Calculated properties

Q: What does r2SCAN give for zirconium sesquioxide (space group Pnma, #62)?
A: The Zr 4d PDOS per atom integrated over occupied states is 2.2, the occupied Zr 4d band centre relative to the VBM is -4.65 eV, the O 2p PDOS per atom integrated over occupied states is 4.9 and the occupied O 2p band centre relative to the VBM is -6.27 eV.

Q: What does r²SCAN+rVV10 give for P-43m Cu3NbS4(100) on P4/nmm TmOI(001)?
A: The shortest film–substrate distance is 2.65 Å.

Task: estimate the r2SCAN result for La1 Mg2 Ni9 (space group R-3m, #166).
Answer: magnetic moment per atom 0.27 μ_B/atom

Task: estimate the r2SCAN result for Cr1 V5 W4 (space group P4/mmm, #123).
Answer: logarithmic derivative of the magnetic moment with respect to volume 7.38 and bulk modulus B 222 GPa

Task: estimate the r²SCAN with HSE06 band edges result for an oxygen vacancy defect (v_O) in H3 Li1 O5 S1 (space group Pna21, #33) (on the 4a site, fractional coordinates 0.01, 0.3, 0.47) (remark: further charges may be stable).
Answer: trap level E_t − E_v (+2/0) 2.84 eV and trap depth E_c − E_t (+2/0) 4.85 eV

Q: What does r2SCAN give for ordered CuGa0.5Al0.5O2 (space group P-3m1, #164)?
A: The √⟨u²⟩ per Cartesian component for Cu at 0 K is 0.046 Å, the √⟨u²⟩ per Cartesian component for Ga at 0 K is 0.035 Å, the √⟨u²⟩ per Cartesian component for Al at 0 K is 0.043 Å and the √⟨u²⟩ per Cartesian component for O at 0 K is 0.049 Å.

Task: estimate the r2SCAN result for Au3 Ga1 Sr3 (space group C2/m, #12).
Answer: average Bader charge of Sr 1.36 e, average Bader charge of Au -1.35 e and average Bader charge of Ga -0.02 e

Q: What does r2SCAN give for the (100) Au1 Ca4 Mg1 surface (space group F-43m, #216) (half a plane of Ca termination above Ca)?
A: The isotropic part of the surface stress tensor (positive for tension) is 0.5 N/m.

Q: What does r²SCAN+rVV10 give for Au1 Pd2 Te6 (space group P-31m, #162) (remark: metallic, and in good metals electrons carry most of the heat)?
A: The ratio of bulk to shear moduli (K/G) is 2.41, the longitudinal sound velocity v_L is 3.41 km s⁻¹, the shear wave velocity is 1.76 km s⁻¹, the average sound speed v_avg is 1.97 km s⁻¹, the characteristic Debye temperature Θ is 201 K and the theoretical minimum κ_L is 0.45 W/(m K).

Task: estimate the r²SCAN+U+rVV10 result for Ca1 Cl9 Mn2 Tl3 (space group P-3m1, #164).
Answer: absolute value of the nuclear quadrupole coupling constant of manganese 1.42 MHz and frequency of the uppermost Mn NQR line 0.426 MHz

Task: estimate the r²SCAN+rVV10 result for Np3 S8 Tl4 Y1 (space group R-3m, #166).
Answer: formation energy relative to the convex hull 5 meV/atom, E_coh 4.87 eV atom⁻¹, volumetric mass density 7.26 g/cm3 and formation energy E_f calculated with spin–orbit coupling (SOC) -1.473 eV atom⁻¹

Task: estimate the r²SCAN with spin–orbit coupling result for electrons in AsTeSe2 (space group P1) (remark: The undoped crystal's own electrons and holes change the coefficient by 10 μV/K or more up to 10¹⁸ per cm³ at 900 K, and the second set's often at heavier doping and lower temperature too. Those values hang on the gap, and on giving electrons and holes the same relaxation time. r2SCAN usually makes a gap too narrow. HSE06 gives these bands a gap of 1.35 eV).
Answer: thermopower at 600 K for a doping level of 1e+18 cm⁻³ -633 μV K⁻¹, thermopower at 600 K for a doping level of 1e+19 cm⁻³ -436 μV K⁻¹, thermopower at 600 K for a doping level of 1e+20 cm⁻³ -245 μV K⁻¹ and thermopower at 600 K for a doping level of 1e+21 cm⁻³ -95 μV K⁻¹

Q: What does r²SCAN+rVV10 with HSE06 band edges give for the BaTiO3(100) (Amm2)/InSe(0001) (P-6m2) heterojunction?
A: The band offset VBM(BaTiO3) − VBM(InSe) is -1.67 eV and the band offset CBM(BaTiO3) − CBM(InSe) is 0.75 eV.

Task: estimate the r²SCAN+DMFT at 600 K with a fixed double counting result for Co2 Ge1 Mn1 (space group Pmn21, #31) (double counting: fixed, bands: r2scan, kelvin: 600).
Answer: magnetic-ion share of the DMFT DOS at the gap edge where that share is smaller (0 if gapless or if a wide band sets the gap) 0.00 % and mean persistent Mn moment (DMFT) 2.86 μB

Task: estimate the r²SCAN+U+rVV10 result for copper(II) tetrachlorogallate (space group P21/c, #14).
Answer: formation energy relative to the convex hull 0.0 meV/atom and volumetric mass density 2.89 g/cm3

Task: estimate the r2SCAN result for Ag1 Ga2 (space group P4/mmm, #123).
Answer: ⟨V_Bader⟩(Ag) 17.8 Å^3 and ⟨V_Bader⟩(Ga) 18.0 Å^3

Q: What does r2SCAN give for Cr1 Ni1 Ti2 (space group P4/mmm, #123)?
A: The interband part of Im ε(ω) at a photon energy of 0.5 eV is 51, the interband part of Im ε(ω) at a photon energy of 0.75 eV is 39, the interband part of Im ε(ω) at a photon energy of 1 eV is 34, the interband part of Im ε(ω) at a photon energy of 1.25 eV is 30, the interband part of Im ε(ω) at a photon energy of 1.5 eV is 24 and the interband part of Im ε(ω) at a photon energy of 2 eV is 18.

Task: estimate the LDA+U result for Cu1 O6 Ta1 V1 (space group P1, #1) (remark: not the ground state).
Answer: largest atomic spin magnetic moment 0.680 μB

Task: estimate the r2SCAN result for N3 Ta1 Zn2 (space group Cmc21, #36).
Answer: √⟨u²⟩ per Cartesian component for Zn at 0 K 0.042 Å, √⟨u²⟩ per Cartesian component for Ta at 0 K 0.028 Å and √⟨u²⟩ per Cartesian component for N at 0 K 0.052 Å

Q: What does r2SCAN give for ScRh3Sn2 (space group P-3m1)?
A: The average interband contribution to Im(ε) in the 800–2500 nm range is 19.

Task: estimate the the study of adsorption in HSE06 (starting from r²SCAN's structures) result for the (100) La6 N2 Sn1 Zn1 surface (space group Fm-3m, #225).
Answer: HSE06 ΔE_ads(H) -0.98 eV, HSE06 ΔE_ads(N) -2.44 eV and difference in adsorption energies (H minus N) at the HSE06 level 1.46 eV

Task: estimate the r2SCAN result for the (10-11) Li1 O6 Ru1 Sr3 surface (space group R-3c, #167) (half a plane of LiSr termination above O).
Answer: calculated surface band gap 1.23 eV

Q: What does r²SCAN+rVV10 with HSE06 band edges give for the Na2Se(111) (Fm-3m)/Al2O3(0001) (R-3c) heterojunction?
A: The band offset VBM(Na2Se) − VBM(Al2O3) is 0.624 eV and the band offset CBM(Na2Se) − CBM(Al2O3) is -4.63 eV.

Task: estimate the r²SCAN+rVV10 result for Au1 Ba2 S1 (space group Pmmn, #59).
Answer: electronic density of states N(E_F) with SO coupling 0.52 per eV per atom

Q: What does r²SCAN+U give for As1 Cd1 Ni2 O6 (space group P1, #1)?
A: The magnetic moment per atom is 0.00 μ_B/atom.

Q: What does HLE17 give for InAlN2 (space group R3m)?
A: The calculated VBM–CBM gap is 1.00 eV.
Measurements on Al0.5In0.5N (alloy, wurtzite, P63mc) find an optical gap of 2.56 eV (film, sputtered on sapphire, degenerate n-type 10^20-10^21 cm-3, Burstein-Moss shifted).

Task: estimate the r2SCAN result for Ni3 Y7 (space group P63mc, #186).
Answer: ρ × λ (worst axis) 40.0 ×10⁻¹⁶ Ω m² and spin polarization P of the electric current 8 %

Q: What does r2SCAN give for Ba1 Fe2 O1 S2 (space group Pmmn, #59)?
A: The Weiss temperature θ_W is -479 K.

Task: estimate the r²SCAN+D3 result for rock salt silver bromide (space group Fm-3m, #225).
Answer: mean atomic volume 23.6 Å^3/atom
When it is measured, the volume is 24.07 Å³/atom (diffraction).

Task: estimate the MS-PBEl result for As1 Hf4 S1 Si2 (space group P-6m2, #187) (remark: doubtful).
Answer: real part of the complex refractive index at 589 nm 2.953 and absorption index k at 589 nm 2.888

Q: What does r2SCAN give for Ga1 N2 P1 V4 (space group P-6m2, #187)?
A: The shortest V–N bond length is 1.99 Å, the shortest V–P bond length is 2.40 Å and the shortest V–Ga bond length is 2.72 Å.

Q: What does PBEsol give for neutral antisite calcium on the cobalt sublattice (Ca_Co) in As1 Ca1 Co1 F1 O4 (space group C2/c, #15) (supercell size: 32 atoms, reference: pure elements)?
A: The E_f is -5.59 eV.